Researchers measured CuH5C5IBrN2 (P21/c, 60 atoms per cell, 180 K, diffraction) and found that its cell volume V is 795.7 Å³, or 13.26 Å³ per atom.
Researchers measured ZnS (F-43m, Z = 4, diffraction) and found that its cell volume V is 152.7 Å³, or 19.09 Å³ per atom.
When NbBe3 (hR12, R-3m, hexagonal axes, Z = 9) is measured, the cell volume V is 379.2 Å³, or 10.53 Å³ per atom.
Researchers measured V3S4 (C2/m, 14 atoms per cell, diffraction) and found that its cell volume V is 218.7 Å³, or 15.62 Å³ per atom.